Computed values

When monoclinic Sb3O2F5 (P2/c) is calculated with HSE06+D3, the volume per atom is 17 A^3/atom. In the lab, Sb3O2F5 (P2/c) shows a volume of 16.76 Å³/atom (diffraction). We ran r²SCAN on ZnCo2Te4 (Fd-3m) and found that its average on-site harmonic force constant for zinc is 80 N/m, its average on-site harmonic force constant for cobalt is 178 N/m and its average on-site harmonic force constant for tellurium is 143 N/m. When orthorhombic Pt2Cu (Cmcm) is calculated with r²SCAN, the interband imaginary permittivity ε″ at 0.5 eV is 121, the interband imaginary permittivity ε″ at 0.75 eV is 76, the interband imaginary permittivity ε″ at 1 eV is 62, the interband imaginary permittivity ε″ at 1.25 eV is 55, the interband imaginary permittivity ε″ at 1.5 eV is 45 and the interband imaginary permittivity ε″ at 2 eV is 25. When orthorhombic Ca2YCu4Ge4 (Immm) is calculated with r²SCAN, the mean atoms-in-molecules (AIM) basin volume for Ca is 12.7 Å³, the mean atoms-in-molecules (AIM) basin volume for Y is 15.9 Å³, the mean atoms-in-molecules (AIM) basin volume for Cu is 15.5 Å³ and the mean atoms-in-molecules (AIM) basin volume for Ge is 23.1 Å³. When orthorhombic LaY5IrSe2 (Amm2) is calculated with MACE-MPA-0 (machine-learned potential), the formation energy from the elements is -0.9 eV per atom. When Ba2Zn3In5 (P-4m2) is calculated with r²SCAN, the shortest Zn–In bond length is 2.71 angstrom, the d_NN(Zn–Zn) is 2.73 angstrom, the d_NN(In–In) is 2.99 angstrom and the shortest Ba–In bond length is 3.62 angstrom. We ran r2SCAN+rVV10 on I41/amd YSi2(001) on P-43m Cu3VSe4(100) and found that its shortest film–substrate distance is 2.29 angstrom. We ran r²SCAN on Ni3Sn-type Ni3In and found that its incompressibility is 167 GPa. We ran r2SCAN+rVV10 on monoclinic C7H5N4Tl (C2/c) and found that its m_h* (∥ c) is 0.89 m₀ and its hole eff. mass (b direction) is 4.9 m₀. We ran HSE on CsCl-type CsF (Pm-3m) and found that its theoretical minimum direct energy gap is 7.99 eV and its theoretical energy gap including spin-orbit interaction is 7.93 eV. When CsF (rocksalt, Fm-3m) is measured, the band gap is 9.9 eV. We ran r²SCAN on rhombohedral PtAu2 (R-3m) and found that its interband imaginary permittivity ε″ at 0.5 eV is 77, its interband imaginary permittivity ε″ at 0.75 eV is 32, its interband imaginary permittivity ε″ at 1 eV is 21, its interband imaginary permittivity ε″ at 1.25 eV is 21, its interband imaginary permittivity ε″ at 1.5 eV is 21 and its interband imaginary permittivity ε″ at 2 eV is 16. We ran TASK on rhombohedral Hg4ZnS4Se (R3m) and found that its theoretical direct band gap is 0.605 eV. We ran r2SCAN+U on KFeCl3 (Pnma) (remark: without LO-TO splitting) and found that its maximum zone-center phonon frequency (no LO-TO splitting) is 304 cm^-1. We ran r2SCAN+rVV10 on amorphous Si0.63Al0.32Ca0.05O1.79 (remark: a learned potential made the glass) and found that its mean Born effective charge of aluminum is 2.64 e, its mean Born effective charge of calcium is 2.33 e, its mean Born effective charge of oxygen is -1.65 e and its mean Born effective charge of silicon is 3.14 e. We ran r2SCAN+SOC on CuAlZrS4 (Imma) (remark: The undoped crystal's own electrons and holes change the coefficient by 10 μV/K or more up to 10¹⁸ per cm³ at 300 K, up to 10¹⁹ at 600 K and up to 10²⁰ at 900 K, and the second set's often at heavier doping and lower temperature too. Those values, of which some even have their sign reversed, hang on the gap, and on giving electrons and holes the same relaxation time. r2SCAN usually makes a gap too narrow. HSE06 gives these bands a gap of 0.86 eV) and found that its thermopower S (undoped, T = 300 K) is -171 uV/K, its thermopower S (undoped, T = 600 K) is -66 uV/K and its thermopower S (undoped, T = 900 K) is -46 uV/K. When monoclinic Zr2NiP (P2_1/m) is calculated with r²SCAN, the ħω_ph at 50% of cumulative ρ(77 K) is 18 meV. When YbOBr (P4/nmm) is calculated with r2SCAN+D3(BJ) (remark: doubtful), the theoretical band gap is 0.0 eV. We ran GGA-PBEsol on In substituting for Si in MgSiO3 post-perovskite (Cmcm) (1 in 12) (remark: doubtful: the moment doesn't fit the electron count, so bands are partly filled on this k-mesh) and found that its total spin magnetic moment of the cell is 0.595 Bohr magnetons and its largest on-site spin moment is 0.034 Bohr magnetons. When monoclinic CaAgI3 (C2/m) is calculated with r²SCAN, the D_calc is 4.31 g cm⁻³, the energy relative to competing phases is 13 meV/atom and the cohesive energy of the solid is 2.98 eV per atom. When tetragonal Zr2CrNi9 (P4/mmm) is calculated with r²SCAN, the formation energy from the elements is -0.2 eV per atom. We ran a dielectric-dependent hybrid+SOC on β-In0.25Ga1.75O3/β-Ga2O3 on β-Ga2O3(−201) and found that its conduction band lineup (β-Ga2O3 measured from β-In0.25Ga1.75O3) is 0.035 eV, its theoretical band gap E_g of β-In0.25Ga1.75O3 is 4.871 eV and its theoretical band gap E_g of β-Ga2O3 is 5.050 eV. We ran r2SCAN+rVV10 with HSE06 band edges on antimony on the bismuth site in half-Heusler LaPdBi (Δμ at the growth limit of lowest defect ΔH_f) and found that its defect formation enthalpy with the Fermi energy at midgap is 0.07 eV. When tetragonal Pt3Ni4Si (P4/mmm) (at 9 gigapascals) is calculated with r²SCAN, the lattice parameter a is 2.704 angstrom, the cell length c is 13.16 angstrom, the D_calc is 14.64 g cm⁻³, the mean nearest-neighbor separation is 2.475 angstrom and the average Pt-site bond length (12 nearest neighbors) is 2.635 angstrom. We ran r²SCAN on rhombohedral RhPuF6 (R-3) and found that its E(VB) − E(VB−1) in the spin channel of the valence-band maximum is 0.18 eV and its splitting between the highest spin-up and highest spin-down valence states is 1.83 eV. When orthorhombic Gd2TiO5 is calculated with r2SCAN+rVV10 (remark: the magnetic order is undecided), the site magnetic moment (max.) is 6.87 Bohr magnetons, the magnetization is 0.00 T and the energy of the lowest non-ferromagnetic order relative to the ferromagnetic state is -3 meV per magnetic atom. When hexagonal Sc5HfGa3 (P6_3/mcm) is calculated with r²SCAN, the N(E_F) is 0.78 per eV per atom. We ran r²SCAN on molybdenum on the vanadium site (next to 8 V) in cubic V7Co (Im-3m) (site fraction 1/28) and found that its lattice parameter a is 5.888 angstrom, its average distance from the dopant site to its 8 nearest neighbors is 2.561 angstrom and its change in cell volume per atom is 0.586 %. We ran r²SCAN on tetragonal PrMn2Si2 (I4/mmm) (remark: metallic, and in good metals electrons carry most of the heat) and found that its ratio of bulk modulus to shear modulus is 1.31, its longitudinal acoustic velocity is 5.67 km s⁻¹, its transverse elastic wave velocity v_t is 3.49 km s⁻¹, its Debye velocity is 3.85 km s⁻¹, its θ_Debye is 437 K and its theoretical minimum κ_L is 1.0 W m⁻¹ K⁻¹. We ran r2SCAN+rVV10 on InGa2Sb3 (Cc) and found that its ratio of bulk modulus to shear modulus is 1.75, its longitudinal acoustic velocity is 4.04 km s⁻¹, its transverse elastic wave velocity v_t is 2.30 km s⁻¹, its Debye velocity is 2.56 km s⁻¹, its θ_Debye is 244 K and its theoretical minimum κ_L is 0.49 W m⁻¹ K⁻¹. When monoclinic Ti3Co2Ru2Al (C2/m) is calculated with PBEsol+DMFT, the long-time d-shell moment in the paramagnet (maximum over sites) is 0.383 Bohr magnetons, the largest instantaneous d-shell moment m_inst is 1.570 Bohr magnetons and the ratio of the quasiparticle effective mass to the band mass is 1.500. When zavaritskite (BiOF) (P4/nmm) is calculated with HSE, the theoretical band gap is 4.5 eV. In experiments on it, the band gap is 3.93 eV (powder, diffuse reflectance). We ran r2SCAN+SOC on holes in the valence band of rhombohedral Sc(H2PO4)3 (R3c) (remark: The holes are so heavy that they may hop rather than move in bands, which the calculation assumes) and found that its thermopower at 900 K for a doping level of 1e+18 cm⁻³ is 810 uV/K, its thermopower at 900 K for a doping level of 1e+19 cm⁻³ is 612 uV/K, its thermopower at 900 K for a doping level of 1e+20 cm⁻³ is 414 uV/K and its thermopower at 900 K for a doping level of 1e+21 cm⁻³ is 216 uV/K.